Experimental results

Experiments find that NdTaO4 (C2/c, ceramic, M-type fergusonite, I2/a, 300 K) has an electronic permittivity of 4.57.